{"formula": "Sc3CoIn2", "sg": "P4/mmm", "xc": "r²SCAN", "bulk modulus B0 [GPa]": 80}
{"formula": "SnCd₃SeTe₃", "sg": "R3m", "xc": "PET-OMAD-S (machine-learned potential)", "bulk modulus B0 [GPa]": 53}
{"formula": "Ti₃NbSi₂", "sg": "Cmmm", "xc": "PBEsol", "bulk modulus B0 [GPa]": 153}
{"formula": "Ni(SO₄)₂", "sg": "C2/m", "xc": "r²SCAN+U+rVV10", "bulk modulus B0 [GPa]": 18}
{"formula": "Li3V2(HPO4)2(PO4)2", "sg": "P1", "xc": "r²SCAN+U", "bulk modulus B0 [GPa]": 96}
{"formula": "Sc₂Zn₃In₃", "sg": "Pmmm", "xc": "r²SCAN", "bulk modulus B0 [GPa]": 77}
{"formula": "ZrSnSe₄", "sg": "I4̄", "xc": "PET-OMat-S (machine-learned potential)", "remark": "doubtful: it relaxed to a cell whose proportions differ from the given one's by over 8%", "bulk modulus B0 [GPa]": 8}
{"formula": "Fe₃Ir", "sg": "P4/mmm", "xc": "r²SCAN", "bulk modulus B0 [GPa]": 218}
{"formula": "Zr₆SnN", "sg": "R3̄", "xc": "r²SCAN", "bulk modulus B0 [GPa]": 118}
{"formula": "CsCuS₄", "sg": "P2₁2₁2₁", "xc": "r²SCAN+rVV10", "bulk modulus B0 [GPa]": 21}
{"formula": "Y₃InO", "sg": "Pm3̄m", "xc": "BEEF-vdW", "bulk modulus B0 [GPa]": 81}
{"formula": "V₆GeSi", "sg": "Pm3̄", "xc": "r²SCAN", "bulk modulus B0 [GPa]": 201}
{"formula": "Ca13Nb3Si8O36", "sg": "P1", "xc": "r²SCAN", "bulk modulus B0 [GPa]": 102}
{"formula": "Nb₂Ru₃", "sg": "I4/mmm", "xc": "MACE-MPA-0 (machine-learned potential)", "bulk modulus B0 [GPa]": 218}
{"formula": "GaAs", "xc": "RPBE", "bulk modulus B0 [GPa]": 55, "expt.": "bulk modulus = 74.8 GPa (single crystal, 300 K, from single-crystal elastic constants)"}
{"formula": "LaAs₂P₃", "sg": "P2₁/m", "xc": "r²SCAN", "bulk modulus B0 [GPa]": 47}
{"formula": "CdGe₂Te₃", "sg": "Immm", "xc": "r²SCAN+rVV10", "bulk modulus B0 [GPa]": 55}
{"formula": "K₂MnF₆", "sg": "Fm3̄m", "xc": "r²SCAN+U", "bulk modulus B0 [GPa]": 24}
{"formula": "ZrHfMo", "sg": "I4mm", "xc": "MACE-MPA-0 (machine-learned potential)", "bulk modulus B0 [GPa]": 116}
{"formula": "Ni20AlB14", "sg": "Fm-3m", "xc": "r²SCAN", "bulk modulus B0 [GPa]": 270}
{"formula": "CuHgF7", "sg": "P-1", "xc": "r²SCAN", "bulk modulus B0 [GPa]": 20}
{"formula": "Ca2Au2Bi", "sg": "Cmmm", "xc": "r²SCAN+rVV10", "bulk modulus B0 [GPa]": 57}
{"formula": "Sr₃La(CN₂)₂F₅", "sg": "Cm", "xc": "r²SCAN", "bulk modulus B0 [GPa]": 83}
{"formula": "Fe₂Co", "sg": "I4/mmm", "xc": "r²SCAN", "bulk modulus B0 [GPa]": 196}
{"formula": "CoNi₂CuSi₄", "sg": "R3̄m", "xc": "PBEsol", "bulk modulus B0 [GPa]": 189}
{"formula": "NiP", "sg": "Cmcm", "xc": "r²SCAN", "bulk modulus B0 [GPa]": 136}
{"formula": "Pt₄NiCu₅", "sg": "C2/m", "xc": "EAM (force field)", "bulk modulus B0 [GPa]": 178}
{"formula": "triclinic CuWO₄", "sg": "P1̄", "xc": "rev-vdW-DF2", "bulk modulus B0 [GPa]": 106, "expt.": "bulk modulus = 139 GPa (triclinic cuproscheelite, high-pressure powder x-ray diffraction)"}
{"formula": "CaAt₂", "sg": "P3̄m1", "xc": "r²SCAN+D3(BJ)", "bulk modulus B0 [GPa]": 13}
{"formula": "C₃H₁₀CdNO₇P", "sg": "Cc", "xc": "r²SCAN+rVV10", "bulk modulus B0 [GPa]": 37}
{"formula": "Zn₃Sn₅Ge₂P₆", "sg": "I4̄3m", "xc": "r²SCAN", "bulk modulus B0 [GPa]": 67}
{"formula": "AuCu₄Sn", "sg": "F4̄3m", "xc": "r²SCAN", "bulk modulus B0 [GPa]": 132}